Calculated properties

Within PET-MAD-S 1.6 (machine-learned potential), HfNbCN [P3m1] (remark: without LO-TO splitting) is found to have a maximum zone-center phonon frequency (no LO-TO splitting) of 699 1/cm.
Within DFT-PBE, MgZnO2 [P-6m2] (-2% biaxial strain in the (0001) plane) is found to have an average electron effective mass of 0.25 m_0.
Within DFT (r2SCAN), Ag₄P₂S₇ [C2/c] is found to have an average electron effective mass of 0.39 m_0.
Ti₄Se₅ [P-1] (spin-restricted) was studied in DFT (r2SCAN), where its volume per atom equals 19.2 Å3/atom.
KAuS [Cmcm] was studied in r2SCAN+rVV10, where its density equals 5.65 g cm⁻³, its energy relative to the most stable decomposition products equals -22 meV/atom and its cohesive energy of the solid equals 3.45 eV atom⁻¹.
Within PET-OMAD-S+D3(BJ) (machine-learned potential), a 2D slab of Zr₃TiSe₈ [Pmm2] (2L) is found to have a cleavage energy of 0.77 J/m².
Measurements on unstrained LiF (Fm-3m) find a band gap of 13.7 eV (single crystal, optical absorption). B1 LiF ([001] axis strained uniaxially by +1%) was studied in GW (G0W0@PBE), where its calculated Eg equals 13.45 eV.
Within RPBE against the same mixture, K₄RhO₄ [I4/m] (compare: mixture) is found to have an energy above the competing-phase mixture (RPBE) of -123 meV/atom.
When HfB2 (P6/mmm) is measured, the volume is 9.90 Å³/atom (diffraction). Within DFT-PBE, hexagonal HfB₂ is found to have a volume per atom of 10.0 Å3/atom.
Experiment gives CrS (P63/mmc) a volume of 14.81 Å³/atom (diffraction). Within r2SCAN+rVV10, CrS [Cccm] is found to have a volume per atom of 19.0 Å3/atom.
Measurements on SrF2 (Fm-3m) find a highest zone-centre phonon of 383 cm⁻¹ (fluorite, 300 K). Within DFT-PBEsol, cubic SrF2 [Fm-3m] (remark: without LO-TO splitting) is found to have a maximum zone-center phonon frequency (no LO-TO splitting) of 284 1/cm.
Within DFT-PBEsol, indium ejected from its lattice site in InAs under an applied strain of −2.3% is found to have a relaxation volume of the defect pair of -18.1 Å3.